Ag2AlGaS4 (silver aluminum gallium sulfide) [I-4] by AM05 → theoretical E_gap 1.47 eV
SrIrF6 (strontium iridium fluoride) [R-3] by DFT-HSE06 → theoretical E_gap 2.11 eV
K2NiF4-type barium orthostannate by DFT-HSE06 → theoretical E_gap 4.43 eV
SrCuIrO5 (strontium copper iridium oxide) [C2/c] by DFT-HSE06 → theoretical E_gap 1.09 eV
MgSc2O4 (magnesium scandium oxide) [Cmc2_1] by DFT-r2SCAN → theoretical E_gap 3.39 eV
Tl2Co(SO4)2·6H2O [P21/c] by DFT-HSE06 → theoretical E_gap 5.05 eV
intermetallic SrRhPdGa2 [P4/nmm] by DFT-r2SCAN → theoretical E_gap 0.00 eV
MnBr2F8 [P-1] by DFT-HSE06 → theoretical E_gap 2.00 eV
NaV4O8 [C2/m] by r2SCAN+U → theoretical E_gap 0.00 eV
intermetallic Mn2CoAl [F-43m], (110)-plane biaxial strain: +1.5% by DFT-HSE06 → theoretical E_gap 0.00 eV
pseudowollastonite (calcium metasilicate) [C2/c] by DFT-HSE06 → theoretical E_gap 6.54 eV
Li2CrVSe4 (lithium chromium vanadium selenide) [P2/m] by DFT-HSE06 → theoretical E_gap 0.92 eV
Eu(SH)I [P6_3mc] by DFT-HSE06 → theoretical E_gap 2.88 eV
CaZrN2 (calcium zirconium nitride) [R-3m] by DFT-HSE06 → theoretical E_gap 1.40 eV
Cd3AsBr2Cl [Pm] by DFT-HSE06 → theoretical E_gap 1.67 eV
NiIn10S10 (nickel indium sulfide) [Pbam] by DFT-HSE06 → theoretical E_gap 0.33 eV
PbSn3Ge2Te6 [P3m1] by DFT-HSE06 → theoretical E_gap 0.63 eV
intermetallic Sc2Zn [I4/mmm], at the lattice parameters of Hf2Zn by DFT-HSE06 → theoretical E_gap 0.00 eV
SrPtF6 (strontium platinum fluoride) [R-3m] by DFT-HSE06 → theoretical E_gap 4.79 eV
intermetallic ScNi4Al [Cmmm] by HSE12s → theoretical E_gap 0.00 eV
Hf2CS MAX phase by DFT-r2SCAN → theoretical E_gap 0.00 eV
Ba2LaTaO6 (barium lanthanum tantalum oxide) [R-3] by DFT (LDA) → theoretical E_gap 3.63 eV
intermetallic TaNbWMo [I4/mmm] by DFT (LDA) → theoretical E_gap 0.00 eV
ferrous pyrophosphate (Fe2P2O7), thin (010)-oriented layer, ≈12 Å thick, Fe → Sn substitution at the outermost Fe sites by DFT-PBEsol (remark: doubtful: the gap is so narrow that the bands may be crossed or inverted) → theoretical E_gap 0.14 eV
Ag2InGaSe4 (silver indium gallium selenide) [I-42m] by DFT-PBEsol → theoretical E_gap 0.00 eV; vs experiment: AgGa0.5In0.5Se2 (alloy, I-42d): band gap 1.4 eV (optical transmission edge)
Ti4HfSiN2 [P-6m2] by vdW-DF3-opt2 → theoretical E_gap 0.00 eV
Rb8As2Se [Immm] by DFT-HSE06 → theoretical E_gap 0.83 eV
C4H9NO2S [P-1] by HSE06+D3 → theoretical E_gap 5.78 eV
CaPtO3 (calcium platinum oxide) [R-3] by DFT-HSE06 → theoretical E_gap 3.43 eV
FeAsTe [P2_1/c] by DFT-HSE06 → theoretical E_gap 1.54 eV
Ge3SnO8 [Pmmm] by AK13 → theoretical E_gap 2.11 eV
Li2PtAl [F-43m] by DFT-r2SCAN → theoretical E_gap 0.00 eV